Calculated properties

Within r2SCAN, EuIr2GeAs (I4mm) is found to have a maximum on-site magnetic moment of 6.79 μB, a volume magnetization μ_0M of 0.00 T, a spin polarization ratio at the Fermi energy (absolute value) of 0.0 % and a lowest energy among non-FM spin configurations, referenced to FM of -12 meV per magnetic atom.

Within r2SCAN+rVV10, PaO2I (P-3m1, no. 164) is found to have an exfoliation energy per unit area of 17.8 meV/Å².

Ni4MnO8 (P1) was studied in r2SCAN+U, where its volumetric mass density equals 5.21 g/cm3 and its E_compound − E_competing phases equals 110 meV atom⁻¹.

Within PBEsol, NbMnP (010) (Pnma, no. 62) (film 7.1 angstroms in thickness) is found to have a density of states N(E) averaged over approximately E_F ± 0.2 eV of 0.905 states/eV per atom, a near-E_F spin polarization of -17.67 % and a largest on-site spin moment of 2.669 μB.

Within r2SCAN, BaAl2O4 (I-4) is found to have a net magnetic moment μ of 0.00 Bohr magnetons per atom.

La2MnRhO6 (P21/c, no. 14) was studied in r2SCAN+U, where its volumetric mass density equals 7.15 g/cm3.

In experiments on Fe3(PO4)2 (sarcopside, P21/c), the density is 3.94 g/cm³ (calculated from X-ray cell). Within r2SCAN+U, Fe3(PO4)2 (P21/c) is found to have a volumetric mass density of 3.42 g/cm3 and an E_compound − E_competing phases of 38 meV atom⁻¹.

Within r2SCAN, Cu4TiSe4 (P-43m, no. 215) is found to have a volumetric mass density of 5.80 g/cm3, an E_compound − E_competing phases of 6 meV atom⁻¹ and a crystal binding energy relative to isolated atoms of 3.95 eV per atom.

Experimentally, PtS (P42/mmc) has an optical gap of 0.8 eV (tetragonal, B17, polycrystal). Within HSE06, cooperite (platinum monosulfide) is found to have a calculated direct gap E_g^dir of 1.76 eV.

KCu2NbS4 (P-42m, no. 111) was studied in HSEsol, where its net magnetic moment μ equals 0.00 Bohr magnetons per atom.

Within r2SCAN, KNa3(SO4)2 (P-3, no. 147) is found to have a net magnetic moment μ of 0.00 Bohr magnetons per atom.

YAuSiH (P3m1, no. 156) was studied in PBEsol, where its cell volume per atom equals 15.0 A^3/atom.

Within PBEsol, rock-salt strontium telluride (Fm-3m, no. 225) is found to have a cell volume per atom of 36.1 A^3/atom.

GaBAsSb (R3m, no. 160) (under biaxial strain of +2.4% in the (0001) plane, other dimensions fixed) was studied in MACE-MPA-0 (machine-learned potential), where its lowest Γ-point phonon frequency excluding acoustic modes (imaginary reported as negative) equals 71.15 cm-1.

Within PET-OMAD-S (machine-learned potential), LaLiGe (P63mc) (remark: without LO-TO splitting) is found to have a highest-frequency Γ mode without LO–TO splitting of 377 cm-1.

Within PET-MAD, quasi-harmonic to first order (on a structure that the potential relaxed and DFT didn't), ThRuPN (P4/nmm, no. 129) is found to have a direction-averaged linear CTE at 300 K (MLIP) of 7.8 ppm/°C, an average coefficient of linear thermal expansion between 300 and 1000 K from a machine-learned interatomic potential of 8.4 ppm/°C, an average Grüneisen parameter at 300 K from a machine-learning potential of 1.16, an axial thermal expansivity along a at T = 300 K using a machine-learned force field of 8.1 ppm/°C, a b-axis CTE at 300 K (ML potential) of 8.1 ppm/°C and an axial thermal expansivity (1/c)(dc/dT) at 300 K from an ML potential of 7.2 ppm/°C.

Within PBEsol, Ti3NbCN3 (P4mm) is found to have a lowest Γ-point phonon frequency excluding acoustic modes (imaginary reported as negative) of 160.8 cm-1.

Within PBE, CrTa2O6 (Immm, no. 71) is found to have a heat of formation of -2.49 eV per atom.

Within r2SCAN, CsCl-type LiAg is found to have a density of states N(E) averaged over approximately E_F ± 0.2 eV of 0.277 states/eV per atom, a Fermi-surface average of v_F of 10.75 10⁵ m/s, an orientationally averaged unscreened plasma frequency of 7.745 eV and a ρ_0λ averaged over transport directions of 9.768 10⁻¹⁶ Ω m².

Within r2SCAN, Rb2ZnTiO4 (C2221) is found to have a net magnetic moment μ of 0.00 Bohr magnetons per atom.

Experiment gives OsO2 (P42/mnm) at ambient pressure a highest zone-centre phonon of 726 cm⁻¹ (single crystal, polarized Raman). rutile-type osmium dioxide (5 GPa) was studied in PBEsol (remark: without LO-TO splitting), where its highest-frequency Γ mode without LO–TO splitting equals 767 cm-1.

Within r2SCAN+rVV10, TiV4B4P3 (P3m1) is found to have a calculated band gap E_g of 0.00 eV.

Within r2SCAN+rVV10, BaPbSe2 (R-3m, no. 166) is found to have a m_e* of 0.28 m_e.

Within AM05, AgRu3 (I4/mmm, no. 139) is found to have a heat of formation of 0.55 eV per atom.